{"compound": "IrRu", "space_group": "Pmma", "method": "r²SCAN", "average linear thermal expansion coefficient at room temperature [10⁻⁶/K]": 6.116, "mode-averaged Grüneisen parameter at room temperature": 2.306, "Cp at room temperature [J/(mol K)]": 48.82, "absolute entropy at 298.15 K [J/(mol K)]": 63.42}
{"compound": "Y2SbAs", "space_group": "P4/mmm", "method": "GGA-PBEsol", "average linear thermal expansion coefficient at room temperature [10⁻⁶/K]": 10.74, "mode-averaged Grüneisen parameter at room temperature": 1.548, "Cp at room temperature [J/(mol K)]": 97.24, "absolute entropy at 298.15 K [J/(mol K)]": 147.32}
{"compound": "elemental rubidium (Rb)", "space_group": "#229", "method": "GGA-PBEsol", "remark": "doubtful", "average linear thermal expansion coefficient at room temperature [10⁻⁶/K]": 68.73, "mode-averaged Grüneisen parameter at room temperature": 1.255, "Cp at room temperature [J/(mol K)]": 27.50, "absolute entropy at 298.15 K [J/(mol K)]": 74.46, "experimental value": "linear thermal expansion coefficient = 90 10⁻⁶/K (body-centered cubic), Grüneisen parameter = 1.48 (bcc), heat capacity = 31.1 J/(mol K) (298.15 K, evaluated compilation), standard entropy = 77 J/(mol K) (cubic, 298 K)"}
{"compound": "NiRhSi4", "space_group": "P4/mmm", "method": "PET-OMAD-S (machine-learned potential)", "average linear thermal expansion coefficient at room temperature [10⁻⁶/K]": 9.343, "mode-averaged Grüneisen parameter at room temperature": 1.751, "Cp at room temperature [J/(mol K)]": 130.86, "absolute entropy at 298.15 K [J/(mol K)]": 132.72}
{"compound": "titanium iridium rhodium antimonide Ti2IrRhSb2", "space_group": "#115", "method": "GGA-PBEsol", "average linear thermal expansion coefficient at room temperature [10⁻⁶/K]": 6.771, "mode-averaged Grüneisen parameter at room temperature": 1.635, "Cp at room temperature [J/(mol K)]": 140.70, "absolute entropy at 298.15 K [J/(mol K)]": 184.38}
{"compound": "Ti3VRu4", "space_group": "Im-3m", "method": "GGA-PBEsol", "average linear thermal expansion coefficient at room temperature [10⁻⁶/K]": 6.827, "mode-averaged Grüneisen parameter at room temperature": 1.795, "Cp at room temperature [J/(mol K)]": 187.92, "absolute entropy at 298.15 K [J/(mol K)]": 218.40}
{"compound": "Mg4PtAu3Sb4", "space_group": "P-43m", "method": "PET-OMAD-S (machine-learned potential)", "average linear thermal expansion coefficient at room temperature [10⁻⁶/K]": 14.32, "mode-averaged Grüneisen parameter at room temperature": 1.881, "Cp at room temperature [J/(mol K)]": 293.4, "absolute entropy at 298.15 K [J/(mol K)]": 463.8}
{"compound": "Mg8Sn3Ge", "space_group": "Pm-3m", "method": "GGA-PBEsol", "average linear thermal expansion coefficient at room temperature [10⁻⁶/K]": 16.11, "mode-averaged Grüneisen parameter at room temperature": 1.408, "Cp at room temperature [J/(mol K)]": 287.3, "absolute entropy at 298.15 K [J/(mol K)]": 400.3}